Crystal	Space group	System	Method	Cell volume per atom [Å³ per atom]	experiment
MoZr2C3	P3m1	-	WC	15	-
orthorhombic MgRhAuZn	Pmmm	-	r2SCAN	15	-
trigonal W2Ru7Co	P3m1	-	HSE06	14	-
rhombohedral Hf2CSe	R3m	-	MACE-MPA-0 (machine-learned potential)	16	-
orthorhombic LiBaPuSe3	Cmcm	-	r2SCAN+rVV10	27	-
alpha-Ce3Al	-	-	optB86b-vdW	25	volume 29.27 Å³/atom (diffraction)
RbGaSi3O8	P-1	-	r2SCAN	15	-
tetragonal VCrPd6	P4/mmm	-	r2SCAN	15	-
rhombohedral Mg3Pd2Al7	R-3m	-	r2SCAN	17	-
rhombohedral NiSi2Sb	R-3m	-	r2SCAN+rVV10	18	-
monoclinic CuCdSbSe3	Cc	-	r2SCAN+rVV10	25	-
tetragonal Ti3Mo4	I4/mmm	pressure: 2.5 GPa	HSE06	16	-
triclinic Ca2Ag5F12	P-1	-	r2SCAN	14	-
tetragonal ScTaFeCo	P4mm	-	r2SCAN	15	-
orthorhombic HfRh2Sn2	Pmmn	-	r2SCAN	19	-
monoclinic Ba2B6O9(OH)4	P21	-	RPBE	11	volume 9.86 Å³/atom (296 K, diffraction)
trigonal InSiTe3	P-31m	(0001)-plane biaxial strain: -0.5%	rev-vdW-DF2	31	-
orthorhombic YRhIn	Pnma	-	r2SCAN	21	-
LiNi2P2	I4/mmm	-	r2SCAN	13	volume 13.04 Å³/atom (diffraction)
orthorhombic SrPd3Au2	Cmmm	-	AM05	19	-
TaSnS2Se2	P-3m1	-	rVV10	23	-
orthorhombic MnCo	Pmma	-	PET-OMat-S (machine-learned potential)	10	-
Zn3ScAlO6	R3m	-	r2SCAN	11	-
Rb2CdGeTe4	I-42m	-	HSE06	37	-
rhombohedral Mn2Fe4GeSi	R-3m	-	r2SCAN	12	-
stannite-type Cu2ZnSiS4	-	-	PET-OMat-S (machine-learned potential)	18	Cu2ZnSiS4 (Pmn21): volume 18.26 Å³/atom (296 K, diffraction)
monoclinic Te4Bi3AsSe2	Cm	-	vdW-DF-cx	31	-
rhombohedral K2Na2HgP2	R-3m	-	r2SCAN+rVV10	31	-
triclinic Ni3ScF15	P-1	nonmagnetic calculation	r2SCAN	13	-
NbW5Mo	Fmm2	-1% biaxial strain in the (010) plane	r2SCAN	16	-
tetragonal LaMo2Ge2C	P4/mmm	-	HSE06	17	-
hexagonal Ca2Sn3O8	P63mc	-	r2SCAN	14	-